Calculations on the lutetium manganese carbide Lu₁₀Mn₁₃C₁₈ (I4̄3m) with DFT-r2SCAN yield a heat of formation of -0.36 eV per atom.
Calculations on the strontium vanadium manganese boride SrVMnB₆ (Imm2) with DFT-r2SCAN yield a heat of formation of -0.47 eV per atom.
With DFT-r2SCAN, we obtain for Ni₃In₂Bi intermetallic (P6/mmm) a heat of formation of -0.07 eV per atom.
With r2SCANh, we obtain for NaNbO2 (P63/mmc) a heat of formation of -2.48 eV per atom.
With DFT-r2SCAN, we obtain for the platinum gallium silicide PtGaSi (F4̄3m) a heat of formation of -0.54 eV per atom.
Calculations on BaLa₃O₄Cl₄ (P4mm) with DFT-PBE yield a heat of formation of -2.85 eV per atom.
Calculations on U3P3S (P21/m) with DFT-r2SCAN yield a heat of formation of -1.34 eV per atom.
With DFT-PBE, we obtain for the europium iridium phosphide EuIr₅P₃ (Cmcm) a heat of formation of -0.58 eV per atom.
With DFT-PBE, we obtain for Th2PaPt4 (I-42d) a heat of formation of -1.10 eV per atom.
With DFT-PBE, we obtain for Sc₂Pd intermetallic (I4/mcm) a heat of formation of -0.56 eV per atom.
With r2SCAN+rVV10, we obtain for ordered Bi₂Te₁.₅Se₁.₅ (R3̄m) a heat of formation of -0.34 eV per atom.
With r2SCAN+rVV10, we obtain for ordered Na₀.₅Li₀.₅AlTe₂ (I4̄) a heat of formation of -0.80 eV per atom.
Calculations on Na2NiRuAs2 (P21/m) with DFT-r2SCAN yield a heat of formation of -0.45 eV per atom.
Calculations on InAlI4 (I41/a) with r2SCAN+rVV10 yield a heat of formation of -0.66 eV per atom.
With DFT-r2SCAN, we obtain for the rubidium silver thorium fluoride RbAgThF₆ (P6̄) a heat of formation of -3.41 eV per atom.
Calculations on the calcium copper oxide Ca₃Cu₂O₅ (Immm) with rev-vdW-DF2 yield a heat of formation of -2.20 eV per atom.
Calculations on the copper palladium fluoride CuPdF₄ (Cc) with r2SCANh yield a heat of formation of -1.70 eV per atom.
Calculations on RhBe₅ intermetallic (F4̄3m) with DFT-r2SCAN yield a heat of formation of -0.39 eV per atom.
Calculations on YZn3 (Pnma) with DFT-r2SCAN yield a heat of formation of -0.41 eV per atom. In the lab, it shows a formation enthalpy of -160 kJ/mol (extrapolated from higher temperatures, at 298 K, from the vapour pressure of zinc).
Calculations on Sc(SCN)S (P2₁/m) with DFT (LDA) yield a heat of formation of -0.85 eV per atom.
Calculations on double perovskite K₂NaGaF₆ with r2SCAN+rVV10 yield a heat of formation of -3.13 eV per atom.
With DFT-PBEsol, we obtain for the bismuth copper oxide BiCuO₂ (C2/m) a heat of formation of -0.86 eV per atom.
Calculations on PdTeSe (P3m1) with SevenNet-l3i5 (machine-learned potential) yield a heat of formation of -0.31 eV per atom.
With DFT-r2SCAN, we obtain for the titanium molybdenum phosphide TiMoP (P6̄2m) a heat of formation of -0.99 eV per atom.
Calculations on Pb₂GeSe₃ (P3̄m1) with r2SCAN+rVV10 yield a heat of formation of -0.48 eV per atom.
Calculations on In₂Sb₂Te₃Se₂ (R3̄m) with r2SCAN+rVV10 yield a heat of formation of -0.35 eV per atom.
With DFT-r2SCAN, we obtain for SrZn2O3 (Cmc21) a heat of formation of -2.07 eV per atom.
With DFT-PBEsol, we obtain for ordered Zr₀.₅Ti₀.₅N (R3̄m) a heat of formation of -1.91 eV per atom.
Calculations on Si3B18As8Se (P321) with r2SCAN+rVV10 yield a heat of formation of -0.13 eV per atom.
With DFT-r2SCAN, we obtain for ThNiSb (Pnma) a heat of formation of -0.85 eV per atom.
With DFT-r2SCAN, we obtain for the sodium rhodium antimonide Na₅RhSb₂ (Ibam) a heat of formation of -0.34 eV per atom.
With DFT-r2SCAN, we obtain for grumiplucite (Bi2HgS4) (C2/m) a heat of formation of -0.39 eV per atom.